| Crystal | Space group | System | Theory | Remark | Result | experiment |
|---|---|---|---|---|---|---|
| MgAl2Se4 | I-4 | - | vdW-DF3-opt2 | doubtful | hole conductivity effective mass (directional harmonic mean) 0.498 m0 | - |
| IrLiS2 | P3m1 | - | TASK | - | hole conductivity effective mass (directional harmonic mean) 0.971 m0 | - |
| C6H14Cl2N2O2Zn | P-1 | - | rVV10 | doubtful | hole conductivity effective mass (directional harmonic mean) 4.964 m0 | - |
| Sr2P2O7 | C2/m | - | PBEsol | - | hole conductivity effective mass (directional harmonic mean) 2.673 m0; GH 26.61 GPa; Young's modulus E in the Hill approximation 71.97 GPa; Poisson's ratio (Hill) 0.352; vL (polycrystal) 5.693 km/s | - |
| Co3IrP4Ti4 | P-43m | - | r²SCAN | doubtful | hole conductivity effective mass (directional harmonic mean) 0.642 m0 | - |
| C5H5BO4 | P2_1/c | -1.2% biaxial strain in the (001) plane | r²SCAN+D3(BJ) | - | hole conductivity effective mass (directional harmonic mean) 2.256 m0 | - |
| C26H18Se2 | P-1 | at 2 GPa | LDA | doubtful | hole conductivity effective mass (directional harmonic mean) 3.225 m0 | - |
| CdGa2N2O4Zn3 | P1 | +1.5% uniaxial strain along [100], other dimensions held | PBEsol | - | hole conductivity effective mass (directional harmonic mean) 0.381 m0; ΔE vs. the undeformed cell 2.029 meV/atom; σ_uniaxial (tensile > 0) 3.762 GPa | - |
| GaN5Sc4 | Imm2 | - | r²SCAN | - | hole conductivity effective mass (directional harmonic mean) 2.503 m0 | - |
| As2BaLi4 | R-3m | on the lattice of BaLi4Sb2 | LDA | - | hole conductivity effective mass (directional harmonic mean) 0.285 m0 | - |
| Hf3S8Sr2 | C2/m | - | HLE16 | - | hole conductivity effective mass (directional harmonic mean) 2.082 m0 | - |
| S2Sc2Se2Sn | Cm | - | HSE06 | - | hole conductivity effective mass (directional harmonic mean) 0.415 m0; energy of mixing ΔE_mix (reference states: Sc2SnSe4 and Sc2SnS4, both in space group C2/m) 0.854 meV/atom | - |
| Ag2GaGeInO6 | C2 | - | vdW-DF3-opt1 | - | hole conductivity effective mass (directional harmonic mean) 1.811 m0; energy of mixing ΔE_mix (reference states: Ag2In2GeO6 and Ag2Ga2GeO6, both in space group C2/m) 13.19 meV/atom | - |
| Mg2Zn2SSe2Te | Amm2 | - | r²SCAN | - | hole conductivity effective mass (directional harmonic mean) 0.362 m0; median photon energy hν for optical transitions 6.080 eV | - |
| Au2K6S3Se | R3 | - | r²SCAN+D3(BJ)-ATM | doubtful | hole conductivity effective mass (directional harmonic mean) 3.034 m0 | - |
| CaMg5N4 | C2 | - | LDA | - | hole conductivity effective mass (directional harmonic mean) 0.410 m0; energy of mixing ΔE_mix (reference states: Ca3N2 and Mg3N2, both in space group R-3c) 18.72 meV/atom | - |
| CO2 (carbon dioxide) | Pnma | at 1 GPa | LDA | - | hole conductivity effective mass (directional harmonic mean) 3.744 m0 | - |
| Mg3Zn3Se5Te | P3m1 | - | PBEsol | - | hole conductivity effective mass (directional harmonic mean) 0.313 m0; GH 18.91 GPa; Young's modulus E in the Hill approximation 50.63 GPa; single-crystal elastic constant C11 79.75 GPa; single-crystal elastic constant C12 41.58 GPa | - |
| 2H-CuO2Y | P6_3/mmc | -2.4% biaxial strain in the (10-10) plane | HSE06 | doubtful | hole conductivity effective mass (directional harmonic mean) 2.461 m0 | - |
| WS2 (tungsten disulfide) | P-6m2 | +0.75% biaxial strain in the (0001) plane | GFN1-xTB (tight binding) | doubtful: it relaxed to a cell whose proportions differ from the given one's by over 8% | hole conductivity effective mass (directional harmonic mean) 0.673 m0; ΔE vs. the undeformed cell 1.417 meV/atom; average in-plane normal stress (+ tensile, − compressive) 1.697 GPa | WS2 (single-layer 2H, P63/mmc): hole mass 0.45 m_e (monolayer, doped, 85 K, ARPES) |
| Ca2Cl6Pb | C2/m | - | revTPSS | - | hole conductivity effective mass (directional harmonic mean) 1.846 m0 | - |
| TaNbP2O10 | Amm2 | - | PBEsol | - | hole conductivity effective mass (directional harmonic mean) 1.760 m0; GH 40.24 GPa; Young's modulus E in the Hill approximation 109.0 GPa; Poisson's ratio (Hill) 0.354; vL (polycrystal) 6.398 km/s | - |
| La2Y3ScS9 | P3m1 | - | r²SCAN | - | hole conductivity effective mass (directional harmonic mean) 0.653 m0 | - |
| Ag2Ga2S5Zn | Cm | -1.5% biaxial strain in the (001) plane, other dimensions held | WC | - | hole conductivity effective mass (directional harmonic mean) 0.754 m0 | - |
| Cd6S2SeTe3 | P1 | - | optB86b-vdW | - | hole conductivity effective mass (directional harmonic mean) 0.157 m0 | - |
| Cd2S2Se3Zn3 | R3m | - | AM05 | - | hole conductivity effective mass (directional harmonic mean) 0.308 m0 | - |
| Au2BiCs4P | Amm2 | - | r²SCAN | - | hole conductivity effective mass (directional harmonic mean) 1.059 m0; median photon energy hν for optical transitions 3.359 eV | - |
| KNaPH | P3m1 | - | r²SCAN | - | hole conductivity effective mass (directional harmonic mean) 1.070 m0 | - |
| alpha-AgSbS2 | C2/c | -1.2% biaxial strain in the (100) plane | r²SCAN | doubtful | hole conductivity effective mass (directional harmonic mean) 1.153 m0 | - |
| Cs3NbO4 | Imm2 | - | BLYP | doubtful | hole conductivity effective mass (directional harmonic mean) 5.408 m0 | - |
| RbMgSb | P4/nmm | - | mBJ | doubtful | hole conductivity effective mass (directional harmonic mean) 0.630 m0 | - |
| Mg6SSeTe4 | P3m1 | - | mBJ | - | hole conductivity effective mass (directional harmonic mean) 0.723 m0 | - |